[rVV10] triclinic C5H7N11O6 (No. 2), under 1 GPa pressure: mean atomic volume = 9.3 Å³ per atom; vs measured: C5H7N11O6 (P-1) at ambient pressure: volume 9.97 Å³/atom (150 K, diffraction)
[r2SCAN+rVV10] LaInTe2 (Amm2): mean atomic volume = 31.0 Å³ per atom
[HSE12s] rhombohedral intermetallic ScCo2Ga4 (No. 166): mean atomic volume = 14.4 Å³ per atom
[revPBE] orthorhombic zirconium triiodide (No. 59) (remark: it relaxed far from the starting structure): mean atomic volume = 71.7 Å³ per atom; vs measured: ZrI3 (P63/mcm): volume 37.78 Å³/atom (diffraction)
[DFT-r2SCAN] Nb2GaN (P63/mmc): mean atomic volume = 13.8 Å³ per atom
[DFT-r2SCAN] tetragonal TaCu5Nd2Ba4O14 (No. 127): mean atomic volume = 14.2 Å³ per atom
[DFT-r2SCAN] monoclinic Ni5Si3 (nickel silicide) (No. 15): mean atomic volume = 11.2 Å³ per atom
[r2SCAN+rVV10] rhombohedral Ca4SnTe5 (calcium tin telluride) (No. 166): mean atomic volume = 32.1 Å³ per atom
[PET-MAD-S 1.6 (machine-learned potential)] orthorhombic intermetallic Sr2Au3Ga (No. 25): mean atomic volume = 25.4 Å³ per atom
[DFT-r2SCAN] rhombohedral intermetallic Sc2Pd4ZnIn (No. 166): mean atomic volume = 16.6 Å³ per atom
[DFT-r2SCAN] SrAgF6 (R-3m): mean atomic volume = 13.4 Å³ per atom
[DFT-r2SCAN] CoNiCu (P4mm): mean atomic volume = 10.9 Å³ per atom
[PET-OMat-S (machine-learned potential)] Mg2PN3 (Cmce): mean atomic volume = 10.4 Å³ per atom; vs measured: Mg2PN3 (Cmc21): volume 10.87 Å³/atom (diffraction)
[r2SCAN+rVV10] Bi0.733Sb1.267Te3 (No. 166), substitutionally disordered alloy: mean atomic volume = 33.6 Å³ per atom
[MACE-MPA-0 (machine-learned potential)] tetragonal intermetallic TiAu2 (No. 139): mean atomic volume = 17.2 Å³ per atom; vs measured: volume 16.74 Å³/atom (diffraction)
[r2SCAN+U+rVV10] orthorhombic CoSnF4 (cobalt tin fluoride) (No. 33): mean atomic volume = 13.3 Å³ per atom